First-principles data

r²SCAN predicts that Zr in R-3m has an electron population outside the atomic regions per formula unit of 0.02. r²SCAN gives rhombohedral Cu₃PtTa₂ in R3̄m, no. 166 a lowest zone-center optical phonon frequency (negative if imaginary) of 71.12 cm⁻¹. GGA-PBEsol predicts that orthorhombic Hf₂CaBaO₆ in Pmm2, no. 25 has a volume of 13.9 Å^3/atom. r2SCAN+rVV10 predicts that orthorhombic carbonyl azide in Pnma, no. 62 has a c-axis electron effective mass of 1.8 m₀, an electron effective mass along b of 11 m₀ and an electron effective mass along the a axis of 35 m₀. Boltzmann equation in the hybrid HSE06 gives YCu2O4 in C2/c a fraction of the lattice thermal conductivity due to wave-like tunneling at 300 K with the HSE06 hybrid functional of 2.26 % and a mean phonon Γ/ω (HSE06, 300 K) of 1.0 %. r2SCAN+rVV10 predicts that triclinic C₂₃H₂₉O₄P in P1, no. 1 has a minimum C–H interatomic distance of 1.08 Å, a minimum C–O interatomic distance of 1.21 Å, a shortest C–C distance of 1.39 Å and a minimum P–O interatomic distance of 1.48 Å. r²SCAN gives the (110) surface of skutterudite Pt₄LaGe₁₂ (2 Ge termination above Pt₂Ge₂ and, on the other side, Ge termination above 2 Ge) an average surface formation energy of 1.07 J/m² and a mean tensile surface stress τ (in-plane average) of -0.3 N/m. r²SCAN predicts that tetragonal PuBiO₄ in I4₁/amd, no. 141 has a volume of 13.2 Å^3/atom. r2SCAN with spin–orbit coupling gives orthorhombic Lu₃BC₃ in Cmcm, no. 63 (remark: The undoped crystal's own electrons and holes change the coefficient by 10 μV/K or more up to 10²¹ per cm³ at 300 K, up to 10²¹ at 600 K and up to 10²¹ at 900 K, and the second set's often at heavier doping and lower temperature too. Those values, of which some even have their sign reversed, hang on the overlap, and on giving electrons and holes the same relaxation time. r2SCAN can close a real gap) an intrinsic Seebeck coefficient along the c axis at 300 K of -32 μV K⁻¹, an intrinsic Seebeck coefficient along the c axis at 600 K of -57 μV K⁻¹ and an intrinsic Seebeck coefficient along the c axis at 900 K of -77 μV K⁻¹. r2SCAN+U predicts that monoclinic Sn₂Co₃Ni₃Li₄O₁₆ in Cm, no. 8 has a mean net atomic charge of Li from Bader analysis of 0.89 e, a mean net atomic charge of Ni from Bader analysis of 1.49 e, a mean net atomic charge of Co from Bader analysis of 1.58 e, a mean net atomic charge of Sn from Bader analysis of 2.56 e and a mean net atomic charge of O from Bader analysis of -1.12 e. r2SCAN+rVV10 predicts that orthorhombic SnK₂I₄ in Cmmm, no. 65 has a c-axis electron effective mass of 0.26 m₀, an electron effective mass along the a axis of 2.5 m₀ and an electron effective mass along b of 3.7 m₀. r2SCAN with HSE06 band edges gives vanadium on the Sc site in scheelite scandium orthovanadate (in the growth regime where the defect forms most readily) an E_form (EF at midgap) of 0.90 eV. r2SCAN+rVV10 gives 4Hc-tantalum(IV) selenide a volume of 22.3 Å^3/atom. Measurements on it find a volume of 21.75 Å³/atom (diffraction). rVV10 predicts that monoclinic C₄H₄Cl₂HgN₂O in P2₁/c, no. 14 (external pressure of 1.5 GPa) has a volume of 12.3 Å^3/atom. Experiment gives C4H4Cl2HgN2O (P21/c) at ambient pressure a volume of 13.60 Å³/atom (295 K, diffraction). r2SCAN shifted to the HSE06 gap predicts that orthorhombic SrSF in Cmce, no. 64 has an index of refraction along a at a wavelength of 589 nm of 1.81, a refractive index at 589 nm for light polarized along b of 2.05 and a refractive index for 589 nm light polarised parallel to the c-axis of 2.05. r²SCAN gives tetragonal Ni₉Zr₂Mg in P4/mmm, no. 123 a per-atom electron population of the occupied Zr(4d) states of 3.3, a centroid of the occupied Zr 4d PDOS (EF = 0) of -3.03 eV, a per-atom electron population of the occupied Ni(3d) states of 8.9 and a centroid of the occupied Ni 3d PDOS (EF = 0) of -1.88 eV.